In the lab, As2 Ca1 Ni2 (I4/mmm) shows a Sommerfeld coefficient of 9.3 mJ/(mol K²) (from 2 to 10 K, from the heat capacity, on a single crystal). We ran PBEsol+DMFT on As2 Ca1 Ni2 (P3̄m1) and found that its electronic heat capacity coefficient γ is 8.790 mJ/(mol K²).
When Co2 Sc1 Sn1 (P4/mmm) (ordered P4/mmm structure with 33% unlike-atom pairs) is calculated with PBEsol+DMFT, the electronic heat capacity coefficient γ is 9.528 mJ/(mol K²).
We ran DFT (r2SCAN) on Cu2 S1 Se1 Te1 Zr1 (C2/m) and found that its vibrational entropy (50 K) is 26.4 J/(mol K), its vibrational entropy (100 K) is 78.0 J/(mol K), its vibrational entropy (200 K) is 159.6 J/(mol K), its vibrational entropy (298 K) is 214.2 J/(mol K), its vibrational entropy (600 K) is 315.6 J/(mol K) and its vibrational entropy (1000 K) is 391.2 J/(mol K).
We ran DFT (r2SCAN) on Al2 Ga3 Hf1 (Cmmm) and found that its energy above hull is 125 meV/atom, its cohesive energy is 3.85 eV/atom, its states at Fermi level is 0.40 per eV per atom, its unenhanced Sommerfeld coefficient is 5.70 mJ/(mol K²), its density is 7.31 g/cm³ and its formation energy with spin-orbit coupling is -0.175 eV/atom.
Experiment gives Mg1 S1 (Fm-3m) a heat capacity of 45.6 J/(mol K) (298.15 K, evaluated compilation). Experiment gives Mg1 S1 (cubic, Fm-3m) a linear thermal expansion coefficient of 14.6 10⁻⁶/K. We ran PET-OMAD-S (machine-learned potential) on Mg1 S1 (P6₃mc) (initial structure: P63mc) and found that its lowest optical phonon at the zone centre (negative if imaginary) is 42.06 cm⁻¹, its mean linear thermal expansion coefficient at 300 K is 4.341 10⁻⁶/K, its thermal expansion coefficient across the c axis at 300 K is 6.375 10⁻⁶/K, its thermal expansion coefficient along the c axis at 300 K is 0.272 10⁻⁶/K, its mean Grüneisen parameter at 300 K is 0.446 and its heat capacity at constant pressure at 300 K is 44.12 J/(mol K).
We ran PBEsol+DMFT on Cu1 O3 Sr2 (Immm) (under uniaxial strain of +2% in the [001] direction, other dimensions fixed) (remark: doubtful: the run may have ended in a false, metastable or unconverged electronic or spin state) and found that its electronic heat capacity coefficient γ is 2.958 mJ/(mol K²).
When Al1 N4 Nb1 W2 (P3m1) is calculated with PBEsol+DMFT, the electronic heat capacity coefficient γ is 8.688 mJ/(mol K²).
When Ir1 Ru1 V2 (Immm) is calculated with DFT (r2SCAN), the energy above hull is 0.0 meV/atom, the cohesive energy is 6.16 eV/atom, the states at Fermi level is 0.46 per eV per atom, the unenhanced Sommerfeld coefficient is 4.36 mJ/(mol K²), the density is 12.09 g/cm³ and the formation energy with spin-orbit coupling is -0.473 eV/atom.
We ran DFT (r2SCAN) on P4 Si1 Sn1 Zn2 (I4̄) and found that its vibrational entropy (50 K) is 18.4 J/(mol K), its vibrational entropy (100 K) is 61.6 J/(mol K), its vibrational entropy (200 K) is 144.0 J/(mol K), its vibrational entropy (298 K) is 208.0 J/(mol K), its vibrational entropy (600 K) is 336.8 J/(mol K) and its vibrational entropy (1000 K) is 436.8 J/(mol K).
When Co2 N1 (Pnnm) (under +5.4% shear between [010] and [100]) is calculated with PBEsol+DMFT, the electronic heat capacity coefficient γ is 14.844 mJ/(mol K²).
We ran DFT (r2SCAN) on CrFe14Si (Cmmm) and found that its energy above hull is 38 meV/atom, its cohesive energy is 4.62 eV/atom, its states at Fermi level is 0.58 per eV per atom, its unenhanced Sommerfeld coefficient is 21.8 mJ/(mol K²) and its density is 7.63 g/cm³.
When Cs2 Cu2 F7 Rb1 (I4/mmm) is calculated with DFT (r2SCAN), the energy above hull is 40 meV/atom, the cohesive energy is 3.77 eV/atom, the states at Fermi level is 0.15 per eV per atom, the unenhanced Sommerfeld coefficient is 4.1 mJ/(mol K²) and the density is 5.09 g/cm³.